First-principles data

Within DFT-HSE06, Na2SiTeO6 (space group R3) is found to have a calculated smallest direct gap of 5.40 eV.
Within DFT-HSE06, cubic antiperovskite Ca3GeO is found to have a calculated smallest direct gap of 0.48 eV, a calculated E_g (with SOC) of 0.43 eV and a calculated direct gap E_g,dir with spin-orbit coupling included of 0.43 eV. In experiments on Ca3GeO (Imma), the band gap is 0.8 eV (powder, diffuse reflectance) and the optical gap is 0.8 eV (from a Tauc plot for a direct gap, at room temperature, by diffuse reflectance, on a pressed powder).
K6Na3AlSb4 (space group P63/mmc) was studied in DFT-HSE06, where its calculated smallest direct gap equals 1.47 eV, its calculated E_g (with SOC) equals 1.36 eV and its calculated direct gap E_g,dir with spin-orbit coupling included equals 1.38 eV.
Within DFT-HSE06, MgMnSi2O6 (space group C2/c) is found to have a calculated smallest direct gap of 4.64 eV.
Within DFT-HSE06, Sr3SbAs2 (space group P-62m) is found to have a calculated smallest direct gap of 1.29 eV, a calculated E_g (with SOC) of 0.21 eV and a calculated direct gap E_g,dir with spin-orbit coupling included of 1.19 eV.
Within DFT-HSE06, Li3CuNi2O6 (space group C2/m) is found to have a calculated smallest direct gap of 2.35 eV.
Cs2AtBr7 (space group I4/mmm) was studied in DFT-HSE06, where its calculated smallest direct gap equals 2.25 eV, its calculated E_g (with SOC) equals 1.92 eV and its calculated direct gap E_g,dir with spin-orbit coupling included equals 2.07 eV.
Within r2SCAN+rVV10, BaLaCuTeS2 (space group Cmcm) is found to have a calculated smallest direct gap of 1.24 eV and a calculated E_g (with SOC) of 1.15 eV.
NaNb10O18 (space group P21/c) was studied in DFT-HSE06, where its calculated smallest direct gap equals 1.01 eV.
SO3 (space group Ama2) was studied in DFT-HSE06, where its calculated smallest direct gap equals 6.66 eV and its calculated E_g (with SOC) equals 6.62 eV.
Within DFT-HSE06, Cs2AgIrCl6 (space group Fm-3m) is found to have a calculated smallest direct gap of 2.18 eV, a calculated E_g (with SOC) of 2.02 eV and a calculated direct gap E_g,dir with spin-orbit coupling included of 2.02 eV.
wolframite-type GaTaO4 (space group P2/c) was studied in DFT-HSE06, where its calculated smallest direct gap equals 5.38 eV.